Q: What does a learned potential, harmonic, on a structure that the potential relaxed and DFT didn't give for CsRb2Au3 [Cmcm] (element: Cs)?
A: The upper-to-lower edge frequency ratio of the lowest phonon band gap (machine-learning potential, 1 if no gap) is 1.14, the MLIP zero-point energy E<sub>ZPE</sub> is 9.9 meV per atom, the harmonic lattice entropy at 298 K from ML force field phonons is 368.4 J/(mol K), the average vibrational frequency of Cs from a machine-learning potential is 61 cm⁻¹ and the single-axis rms vibrational amplitude of cesium at 298 K with a machine learning interatomic potential is 0.164 Å.

Task: estimate the DFT (PBEsol) result for Ni<sub>2</sub>ZrSi<sub>2</sub> [I4/mmm].
Answer: min. optical phonon freq. at Γ (imag. as negative) 171.6 cm⁻¹, mean linear thermal expansivity at 300 K 8.516 ppm/°C, Grüneisen γ(300 K) 1.729, heat capacity at 300 K under constant pressure 111.60 J/(mol K) and S at 298.15 K 124.25 J/(mol K)

As measured, Nb0.5Ta0.5 (alloy, Im-3m) has a Sommerfeld coefficient of 6.3 mJ/(mol K²).
Q: What does PBEsol with the coupling to phonons, with spin-orbit coupling give for TaNb [Pm-3m]?
A: The electronic heat capacity coefficient γ<sub>el</sub> (SOC included) is 13.53 mJ/(mol K²).

Experiment gives CdSe (P63mc) a linear thermal expansion coefficient of 3.8 10⁻⁶/K (300 K) and a linear thermal expansion coefficient of 2.76 10⁻⁶/K (along c, 300 K, handbook value). Experiment gives CdSe (wurtzite (α), P63mc) a heat capacity of 49.43 J/(mol K) (298.15 K). Experiment gives CdSe (wurtzite, P63mc) a linear thermal expansion coefficient of 3.7 10⁻⁶/K (in the basal plane, 300 K).
Q: What does PET-OMAD-S (machine-learned potential) give for cadmium selenide (CdSe) [P6<sub>3</sub>/mmc]?
A: The min. optical phonon freq. at Γ (imag. as negative) is 63.13 cm⁻¹, the mean linear thermal expansivity at 300 K is 19.26 ppm/°C, the linear thermal expansion coefficient perpendicular to the c axis at 300 K is 11.32 ppm/°C, the linear thermal expansion coefficient parallel to the c axis at 300 K is 35.14 ppm/°C, the Grüneisen γ(300 K) is 2.223 and the heat capacity at 300 K under constant pressure is 50.68 J/(mol K).